Calculated properties

We ran PBE+D3 on rock-salt YS [Fm-3m] and found that its polycrystalline shear modulus G is 47.2 GPa, its tensile modulus (isotropic) is 123 GPa, its ν<sub>iso</sub> is 0.300, its stiffness matrix element C11 is 259 GPa, its stiffness matrix element C12 is 23.9 GPa and its stiffness matrix element C13 is 23.9 GPa. In experiments on it, the shear modulus is 48.88 GPa (NaCl type, polycrystal), the Young's modulus is 125.5 GPa (single crystal, isotropic average of ultrasonic single-crystal elastic constants), the Poisson's ratio is 0.284 (single crystal, isotropic average of ultrasonic single-crystal elastic constants), the C11 is 250 GPa and the C12 is 20 GPa. When sphalerite (ZnS) is calculated with HSE06 hybrid DFT, the polycrystalline shear modulus G is 34.8 GPa, the tensile modulus (isotropic) is 90.5 GPa, the ν<sub>iso</sub> is 0.298, the stiffness matrix element C11 is 103 GPa, the stiffness matrix element C12 is 60.6 GPa and the stiffness matrix element C13 is 60.6 GPa. Experiment gives ZnS (F-43m) a shear modulus of 30.9 GPa (isotropic average of measured elastic constants), a Young's modulus of 74.5 GPa (zinc blende), a Poisson's ratio of 0.31 (sphalerite, isotropic polycrystal average), a C11 of 107.9 GPa (cubic, single crystal, 298 K) and a C12 of 65.3 GPa (cubic, 293 K). We ran vdW-DF2 on cubic EuF<sub>2</sub> and found that its polycrystalline shear modulus G is 28.3 GPa, its tensile modulus (isotropic) is 74.4 GPa, its ν<sub>iso</sub> is 0.315, its stiffness matrix element C11 is 108 GPa, its stiffness matrix element C12 is 46.6 GPa and its stiffness matrix element C13 is 46.6 GPa. Experiment gives EuF2 (Fm-3m) a shear modulus of 30.81 GPa (fluorite, 300 K, Hill average, ultrasonic pulse), a Poisson's ratio of 0.294 (fluorite, single crystal, 300 K, Hill average of single-crystal constants, ultrasonic pulse), a C11 of 107.4 GPa (fluorite, single crystal, 300 K, ultrasonic) and a C12 of 43.4 GPa (fluorite, single crystal, 300 K, ultrasonic). When rock-salt EuS is calculated with PBE0, the polycrystalline shear modulus G is 36.5 GPa, the tensile modulus (isotropic) is 88.4 GPa, the ν<sub>iso</sub> is 0.210, the stiffness matrix element C11 is 122 GPa, the stiffness matrix element C12 is 15.4 GPa and the stiffness matrix element C13 is 15.4 GPa. In the lab, it shows a C11 of 131 GPa (cubic, 77 K) and a C12 of 11 GPa (ultrasonic velocity). We ran PBE+D3 on zinc-blende GaAs and found that its polycrystalline shear modulus G is 42.5 GPa, its tensile modulus (isotropic) is 106 GPa, its ν<sub>iso</sub> is 0.241, its stiffness matrix element C11 is 107 GPa, its stiffness matrix element C12 is 48.3 GPa and its stiffness matrix element C13 is 48.3 GPa. Experiment gives GaAs (F-43m) a shear modulus of 46.6 GPa, a Young's modulus of 123 GPa, a Poisson's ratio of 0.29 (sphalerite), a C11 of 118.1 GPa (zincblende, single crystal, pure) and a C12 of 53.84 GPa (zincblende, single crystal, 298 K, adiabatic). We ran r2SCANh on jamesonite (Pb<sub>4</sub>FeSb<sub>6</sub>S<sub>14</sub>) and found that its polycrystalline shear modulus G is 14.0 GPa, its tensile modulus (isotropic) is 36.0 GPa, its ν<sub>iso</sub> is 0.290, its stiffness matrix element C11 is 43.0 GPa, its stiffness matrix element C12 is 17.9 GPa and its stiffness matrix element C13 is 27.7 GPa.